First-principles data

Formula & Space group & System & Functional & Calculated Eg [eV] & observed \\
\hline
V2MoIr9 & P4/mmm & - & HSEsol & 0.00 & - \\
In2Al5P4As3 & R3m & - & HSE & 1.38 & - \\
CsKTeO3 & P-3m1 & - & r²SCAN & 3.85 & - \\
triclinic C20H22N2O & P1, No. 1 & - & HSE & 4.31 & - \\
Ti2Nb3Ru5 & P4/mmm & at 2.5 GPa & GGA-PBEsol & 0.00 & - \\
rhombohedral Cl8 Co2 Tl1 Y1 & R-3, No. 148 & - & HSE & 4.32 & - \\
orthorhombic Ca2 Fe1 Ir2 & Immm, No. 71 & - & HSE & 0.00 & - \\
monoclinic C10H17BN4O5 & P21, No. 4 & - & r2SCAN+rVV10 & 3.76 & - \\
BiCuCr2O8 & I-4m2 & - & r2SCAN+U & 0.50 & - \\
Ce3RuSn6 & Cmcm & - & r²SCAN & 0.00 & - \\
perovskite SrFeO3 & - & uniaxial strain ε = +4.5% along [001] & vdW-DF & 0.00 & SrFeO3 (Pm-3m): band gap = 0.0 eV (film, ellipsometry) \\
monoclinic K1 P1 Rb1 S4 & P21/m, No. 11 & - & HSE & 0.00 & - \\
monoclinic Ag1 F6 Ge1 & C2/m, No. 12 & - & HSE & 2.53 & - \\
triclinic As1 Mg1 P1 Si1 & P1, No. 1 & ordering with P1 symmetry, 58% of pairs unlike & DFT-LDA & 1.17 & - \\
Ba2ZrTiO6 & Fm-3m & - & HSE & 3.87 & Ba2ZrTiO6 (alloy, Pm-3m): band gap = 3.3 eV (diffuse reflectance) \\
triclinic As1 Ga6 N2 P2 Sb1 & P1, No. 1 & - & DFT-LDA & 0.00 & - \\